Computed values

We ran r²SCAN+U on CsF6GaMn in Imma, orthorhombic and found that its avg. spin mag. moment per Mn (own + induced) is 5 μB.

We ran HSEsol on C15b Cu4MgSn (+2% biaxial strain in the (001) plane) and found that its lowest Γ-point phonon frequency excluding acoustic modes (imaginary reported as negative) is 68.64 cm-1.

When Ag2GeSeTe2 in Cmc21, orthorhombic is calculated with PET-MAD-S 1.6 (machine-learned potential), the enthalpy of formation is -0.12 eV atom⁻¹.

We ran HSE06 + SOC on conduction electrons in As4Pd4TiZr2 in Pm, monoclinic and found that its maximum power factor divided by relaxation time at 300 K is 0.78 ×10¹⁰ W/(m K² s), its maximum power factor divided by relaxation time at 600 K is 2.0 ×10¹⁰ W/(m K² s) and its maximum power factor divided by relaxation time at 900 K is 2.3 ×10¹⁰ W/(m K² s).

We ran r²SCAN on chalcopyrite N2NaP (at 300 K) and found that its phonon frequency below which 50% of the heat is carried for a grain size of 100 nm is 166 cm-1 and its phonon frequency below which 90% of the heat is carried for a grain size of 100 nm is 438 cm-1.

We ran HSE06 on a (101) slab of Lu2O5Ti in Pnma, orthorhombic (top layer O, then Ti, Lu, O, 2 O, O, O, Ti, Lu, LuO and O, from the bulk band edges) and found that its surface electron affinity χ is 2.24 eV.

When K2CdSb(SH)S3 in P-1 is calculated with r²SCAN+rVV10, the √⟨u_a²⟩ of Sb at 298 K is 0.131 Å, the u_rms(Sb) along b at 298 K is 0.117 Å, the rms displacement of Sb along c at 298 K is 0.129 Å, the √⟨u_a²⟩ of H at 298 K is 0.208 Å, the u_rms(H) along b at 298 K is 0.322 Å and the rms displacement of H along c at 298 K is 0.236 Å.

When AcGa4Mn3O12 in Im-3, cubic is calculated with r²SCAN+U, the ΔE to next VB (same spin) is 0.00 eV.

We ran r²SCAN+rVV10 shifted to the HSE06 gap on LiSr2InBr6 in R3 and found that its lowest photon energy with direct absorption coefficient α_dir ≥ 1 μm⁻¹ is 4.05 eV, its calculated offset of the absorption onset above the band gap is 0.04 eV, its lowest photon energy with direct absorption coefficient α_dir ≥ 10 μm⁻¹ is 4.39 eV, its optical absorption coefficient for vertical transitions at a wavelength of 589 nm is 0.00 per μm and its limiting efficiency of a 0.5-micrometre-thick solar cell based on the direct absorption spectrum is 0.0 %.

We ran PBEsol on HfLu2MgO6 in R-3, rhombohedral and found that its bulk elastic modulus is 114 GPa.

When palladium substituting for silicon (site 6 of 8) in 24R-CSi in R3m, rhombohedral (12.5% Pd) is calculated with PBEsol+DMFT, the largest lasting magnetic moment of any d shell in the paramagnetic regime is 0.000 μB and the instantaneous d-shell moment (maximum over sites) is 1.009 μB.

We ran r²SCAN on Ba8Ag2Au3 in Cmmm and found that its average volume per atom is 40.2 Å³/atom.

When Ag3TaSe2S2 in Cmm2 is calculated with r²SCAN+rVV10, the average volume per atom is 28.0 Å³/atom.

We ran HSE06 on Mn3Pd5 in P2/m, monoclinic and found that its density of states within about 0.4 eV of the Fermi energy is 0.254 states/eV per atom and its maximum spin magnetic moment on a single atom is 4.406 μB. Experiment gives Mn3Pd5 (orthorhombic, Cmmm) an ordered moment of 3.4 μB (powder, for Mn, other of two inequivalent Mn sites, neutron diffraction).

We ran r²SCAN on KEuP3O9 in P-6c2 and found that its bulk elastic modulus is 40 GPa.

We ran r²SCAN+rVV10 on CsLi2SbI6 in R-3 and found that its average volume per atom is 43.8 Å³/atom.

We ran HSE06 on AlHgKPdS4 in I-4, tetragonal and found that its calculated Eg is 2.29 eV.

We ran r²SCAN on Se4V5 in C2/m, monoclinic and found that its largest sphere-integrated spin magnetisation is 2.17 μB.

When ordered Ga0.75Al0.25As in P3m1, trigonal is calculated with PBEsol, the lowest Γ-point phonon frequency excluding acoustic modes (imaginary reported as negative) is 47.72 cm-1, the direction-averaged lattice contribution to the thermal conductivity at 300 K is 28.93 W/mK, the κL (⊥ c, 300 K) is 31.28 W/mK and the direction-averaged lattice contribution to the thermal conductivity at 300 K with every element isotopically pure is 29.32 W/mK.

When MgOY in Cmce, orthorhombic is calculated with r²SCAN, Reuss's bound at 300 K, the bulk modulus in the Reuss approximation at T = 300 K from the r2SCAN meta-GGA is 54.0 GPa.

We ran HSE06 on ordered Cd0.25Zn0.75S in Amm2, orthorhombic and found that its calculated Eg is 2.83 eV. In the lab, Cd0.25Zn0.75S (alloy, P63mc) shows a band gap of 3.2 eV (film, optical absorption).

When CaGeMn in P4/nmm, tetragonal is calculated with HSE06, the clamped-ion dielectric permittivity ε(∞) is 14.4, the optical index n is 3.79, the optical anisotropy Δn is 0.357, the below-gap reflectance is 0.339 and the electronic polarisability is 12.5 Å³ per formula unit.

We ran r²SCAN on the (010) surface of CaMg3Zn in P21/m (8.5 Å film) and found that its E_vac − EF is 3.36 eV.

When AsGa3P2 in P63mc, hexagonal (bands: hse06, direction: fastest, kelvin: 300, field: 100, length: 50) is calculated with ensemble Monte Carlo (on r²SCAN's valleys corrected by HSE06), the longitudinal electron mobility (∥ E, Monte Carlo) is 330 cm²/Vs.

We ran r²SCAN shifted to the HSE06 gap on F6KPuRb in P-31c, trigonal and found that its lowest photon energy with direct absorption coefficient α_dir ≥ 1 μm⁻¹ is 6.96 eV, its calculated offset of the absorption onset above the band gap is 2.96 eV, its lowest photon energy with direct absorption coefficient α_dir ≥ 10 μm⁻¹ is 7.51 eV, its optical absorption coefficient for vertical transitions at a wavelength of 589 nm is 0.00 per μm and its limiting efficiency of a 0.5-micrometre-thick solar cell based on the direct absorption spectrum is 0.0 %.

We ran PET-OMat-S (machine-learned potential) on Cs2STe2Zn2 in C2/m, monoclinic and found that its lowest Γ-point phonon frequency excluding acoustic modes (imaginary reported as negative) is 27.95 cm-1.

When Hf3MgN6Sc2 in C2/m, monoclinic is calculated with r²SCAN, the unscreened Drude ħω_p is 5.36 eV, the minimum unscreened plasma energy over polarizations is 5.12 eV, the lowest bulk plasmon energy is 2.13 eV, the photon-energy span of the clear window above the plasmon is 0.94 eV, the localised surface plasmon Q factor (−ε1/ε2) for 633 nm light is 1.7 and the solar energy absorption of an opaque layer is 41 %.

We ran r²SCAN on In2O3 in Pbcn, orthorhombic (+3% biaxial strain in the (001) plane) and found that its static dielectric constant κ is 15.4.

We ran HSE06 + SOC on AsSb2Se2 in C2/m, monoclinic and found that its Seebeck coefficient α (undoped, direction of maximum σ, T = 300 K) is -438 uV/K, its Seebeck coefficient α (undoped, direction of maximum σ, T = 600 K) is -303 uV/K, its Seebeck coefficient α (undoped, direction of maximum σ, T = 900 K) is -268 uV/K, its Seebeck coeff. (intrinsic, 2nd most conductive direction, 300 K) is 394 uV/K, its Seebeck coeff. (intrinsic, 2nd most conductive direction, 600 K) is 269 uV/K and its Seebeck coeff. (intrinsic, 2nd most conductive direction, 900 K) is 231 uV/K.

We ran r²SCAN+U on zircon-type CrO4Pr (remark: 4f levels left out) and found that its E above hull is 1 meV atom⁻¹, its D_calc is 4.86 g/cm³ and its net magnetic moment excluding 4f moments is 0.00 μB per formula unit.

We ran r²SCAN+rVV10 on InTiZn2 in P4/mmm, tetragonal and found that its elongation of the equilibrium crystal habit is 1, its ECS flatness is 1.03, its fractional area of the dominant set of symmetry-equivalent faces on the Wulff polyhedron is 36 %, its ⟨γ⟩_Wulff is 1.719 J/m², its ΔEf (5 nm particle) is -0.020 eV atom⁻¹ and its Wulff crystal sphericity is 0.96.

We ran r²SCAN on TaZr in P4/nmm, tetragonal and found that its bandwidth of hyperbolic dispersion is 0.00 eV and its average imaginary part of the interband relative permittivity (800–2500 nm) is 51.